Benchmark for Heusler YPd2Sn

### Superconducting temperature
| source | value | notes |
|---|---|---|
| r2SCAN, by McMillan's formula | 5.5 K | calculated |
| r²SCAN | 6.2 K | calculated |
| PBEsol+SOC, by McMillan's formula | 5 K | calculated |
| PBEsol+SOC, by Allen and Dynes formula | 5.6 K | calculated |
| PBEsol+SOC | 5.3 K | calculated |
| anisotropic Eliashberg theory in PBEsol | 5.2 K | calculated |
| r2SCAN, by Allen and Dynes formula | 6.6 K | calculated |
| isotropic Eliashberg theory in PBEsol | 5.1 K | calculated |
| anisotropic Eliashberg theory in r2SCAN | 6.4 K | calculated |
| isotropic Eliashberg theory in r2SCAN | 6.3 K | calculated |
| measured | 4.92 K | D0_3 (BiF3 type) |

### Resistivity at 300 K
| source | value | notes |
|---|---|---|
| PBEsol+SOC | 94 μΩ cm | calculated |
| r²SCAN | 100 μΩ cm | calculated |
| measured | 70.45 μΩ cm | polycrystal, 300 K, ac van der Pauw four-probe |

### Band gap
| source | value | notes |
|---|---|---|
| HISS | 0.00 eV | calculated |
| r2SCAN+SOC | 0.00 eV | calculated |
| WC | 0.00 eV | calculated |
| HSEsol | 0.00 eV | calculated |
| PBE | 0.00 eV | calculated |
| PBEsol | 0.00 eV | calculated |
| r²SCAN | 0.00 eV | calculated |
| optB88-vdW | 0.00 eV | calculated |
| AM05 | 0.00 eV | calculated |
| HSE06 | 0.00 eV | calculated |
| LDA | 0.00 eV | calculated |
| PBEsol+SOC | 0.00 eV | calculated |
| revTPSS | 0.00 eV | calculated |
| r2SCAN+rVV10 | 0.00 eV | calculated |
| measured | 0 eV | a metal, no gap |

### Volume
| source | value | notes |
|---|---|---|
| BEEF-vdW | 19.96 Å³/atom | calculated |
| LDA | 18.21 Å³/atom | calculated |
| PBE | 19.65 Å³/atom | calculated |
| PBEsol | 18.74 Å³/atom | calculated |
| PET-OMAD-S (machine-learned potential) | 18.71 Å³/atom | calculated |
| PET-OMat-S (machine-learned potential) | 19.61 Å³/atom | calculated |
| HSEsol | 18.66 Å³/atom | calculated |
| LAK | 20.45 Å³/atom | calculated |
| optB88-vdW | 19.94 Å³/atom | calculated |
| r2SCAN+SOC | 19.23 Å³/atom | calculated |
| r²SCAN | 19.24 Å³/atom | calculated |
| HSE06 | 19.24 Å³/atom | calculated |
| r2SCAN+rVV10 | 18.98 Å³/atom | calculated |
| PET-MAD-S 1.6 (machine-learned potential) | 19.26 Å³/atom | calculated |
| measured | 18.81 Å³/atom | diffraction |
| measured | 18.96 Å³/atom | diffraction |

### Lattice constant a
| source | value | notes |
|---|---|---|
| r²SCAN | 6.752 Å | calculated |
| PBEsol | 6.694 Å | calculated |
| measured | 6.702 Å | MnCu2Al type |
| measured | 6.716 Å | polycrystal, powder X-ray diffraction |

### Electron-phonon coupling
| source | value | notes |
|---|---|---|
| PBEsol+SOC | 1.43 | calculated |
| linear response in PBEsol | 1.37 | calculated |
| r²SCAN | 1.91 | calculated |
| measured | 0.7 | polycrystal, by McMillan's formula, inverted McMillan formula from Tc and the Debye temperature |